Computed values

[DFT (r2SCAN)] Ca3PtSi3 (C2/m): absorptive part of the interband relative permittivity at 3 eV = 12, absorptive part of the interband relative permittivity at 5 eV = 7.0
[DFT (r2SCAN)] Ba2CoN2 (I4/mmm): bulk modulus = 61.5 GPa
[DFT (r2SCAN)] CsCrO3Cl (Pnma): highest lattice vibrational frequency = 1037 cm^-1, highest LO phonon frequency at Γ = 1037 cm^-1, phonon band centre = 315 cm^-1, θ_D (from mean phonon frequency) = 603 K, maximum phonon gap = 490 cm^-1, zero-point vibrational energy = 58.5 meV per atom
[hybrid DFT (HSE06)] Si3GeS4Se4 (P1): ω_max(Γ) of the simulation cell = 534.5 cm^-1, mixing energy relative to GeSSe and SiSSe in the Cc structure = -1.563 meV per atom
[DFT (r2SCAN)] LaY3B24 (Cmmm): bare plasma frequency ω_pl = 5.08 eV, root mean square (RMS) electron velocity on the Fermi surface = 9.38 ×10⁵ m/s, product of resistivity and mean free path = 18.8 ×10⁻¹⁶ Ω m², min. plasma freq. = 4.69 eV, maximum plasma frequency = 5.59 eV, ρλ product along the best axis = 16.2 ×10⁻¹⁶ Ω m²
[r2SCAN+rVV10] Ga2AlTe3 (C2/m): electron effective mass m_e* along the b direction = 0.35 mₑ, electron effective mass at 8° from c* = 0.39 mₑ, electron effective mass at 8° from the a axis = 0.83 mₑ
[r2SCAN+rVV10] CsAgCl2 (P4/nmm): calculated band-gap energy = 2.88 eV [expt.: CsAgCl2 (Cmcm): optical gap 4.17 eV (powder, UV-vis spectrum)]
[r2SCAN+rVV10 with HSE06 band edges] Sr2SnS4(100) (Ama2)/PbSe(110) (Fm-3m) heterostructure: barrier height for holes going from Sr2SnS4 to PbSe = -1.87 eV, barrier height for electrons going from PbSe to Sr2SnS4 = 1.41 eV
[r2SCAN+rVV10 and r2SCAN] Sr2ZnSbAs (Cmc2_1) (remark: signs depend on the cell's orientation): piezoelectric constant d15 = -1.0 pC/N, piezoelectric constant d24 = -27.7 pC/N, piezoelectric constant d31 = 0.0 pC/N, piezoelectric constant d32 = -13.6 pC/N, piezoelectric constant d33 = 13.0 pC/N
[DFT (r2SCAN)] LaV3O9(001) surface (P2_1/m): surface ionization energy = 7.79 eV
[DFT (r2SCAN)] MgGa2C2 (P2_1/m): theoretical density = 4.02 g/cm^3, energy relative to the most stable decomposition products = 55 meV per atom, crystal binding energy relative to isolated atoms = 4.56 eV/atom, total DOS at the Fermi energy = 0.18 per eV per atom
[r2SCAN+rVV10] Cu(110) (Fm-3m) covered by W(110) (Im-3m), lattice match 2: work of separation = 4.25 J/m2, shortest interatomic distance across the interface = 2.54 Å, work function difference (W minus Cu) = 0.528 eV
[DFT (r2SCAN)] Cr2Ir3B5 (Imm2) (remark: metallic, and in good metals electrons carry most of the heat): Pugh's ratio B/G = 1.62, speed of sound (longitudinal) = 6.30 km/s, transverse wave speed c_T = 3.67 km/s, average speed of sound = 4.07 km/s, θ_Debye = 563 K, minimum lattice thermal conductivity = 1.6 W m-1 K-1
[DFT (r2SCAN)] Ba4Zn3F14 (P-62m): highest electromechanical coupling k² in the thickness-shear mode = 3.4 %, largest thin-film piezoelectric coefficient e_31,f = 0.47 C/m², maximum harvesting FOM (e_31,f)²/(ε_0ε_r) = 2.1 GPa
[r2SCAN+rVV10] Nb(110) bonded to β-gallia-type Ga2O3(100) (remark: this method failed its lab check): work of separation = 1.95 J/m2, W_adh (upper limit 2 × metal surface energy) = 1.95 J/m2, contact angle = 102 °
[DFT (r2SCAN)] CaTi2TeO8 (C2/m): calcium electric field gradient (V_zz) = -4.52 ×10²¹ V/m², EFG asymmetry parameter η at the Ca site = 0.46, absolute value of eQV_zz/h at the calcium nucleus = 4.46 MHz, highest Ca NQR frequency = 0.935 MHz, titanium electric field gradient (V_zz) = 5.54 ×10²¹ V/m², EFG asymmetry parameter η at the Ti site = 0.27
[hybrid DFT (HSE06)] RaHgO2 (R-3m): calculated minimum direct band gap = 3.91 eV, calculated band gap with SOC = 3.51 eV, calculated E_g^dir (with SOC) = 3.70 eV
[DFT (r2SCAN)] VMnFe6 (Pm-3): real part ε_1 of the complex permittivity for 633 nm light = 1.7, Im(ε) at 633 nm = 30
[DFT (r2SCAN)] Sc4CTe2Se (P2/m): carbon electric field gradient (V_zz) = -0.67 ×10²¹ V/m², EFG asymmetry parameter η at the C site = 0.19, selenium electric field gradient (V_zz) = 4.49 ×10²¹ V/m², EFG asymmetry parameter η at the Se site = 0.86
[DFT (r2SCAN)] ordered LiZr0.5Ti0.5RhSn (P-4m2): E above hull = 7 meV per atom, crystal binding energy relative to isolated atoms = 4.63 eV/atom, theoretical density = 7.71 g/cm^3, ΔH_f (incl. SOC) = -0.764 eV/atom
[r2SCAN+rVV10] ZnPuCl6 (P-31m): magnetization = 0.22 T
[r2SCAN+rVV10] SrSnGeBr6 (P42nm): E above hull = 66 meV per atom, crystal binding energy relative to isolated atoms = 3.25 eV/atom, theoretical density = 4.04 g/cm^3, ΔH_f (incl. SOC) = -1.200 eV/atom
[DFT (PBEsol)] ordered Mg0.5Cd0.5S0.5Se0.5 (P3m1), biaxial ε_∥ = -1%, (0001) plane: lowest zone-center optical phonon frequency (negative if imaginary) = 53.89 cm^-1, average lattice thermal conductivity at 300 K = 7.643 W m-1 K-1, 300 K lattice thermal conductivity (LTC) transverse to the c axis = 8.444 W m-1 K-1, κ_L along the c axis at 300 K = 6.043 W m-1 K-1, isotropic average of the lattice thermal conductivity tensor at 300 K in the absence of isotopic disorder = 7.859 W m-1 K-1
[r2SCAN, against HSE06's band edges] Sr5Ga6O14 (P2_1/c), As-for-Ga substitution: donor CTL below the CB minimum = 1.78 eV, depth of the defect's deepest level from the nearer band edge = 1.78 eV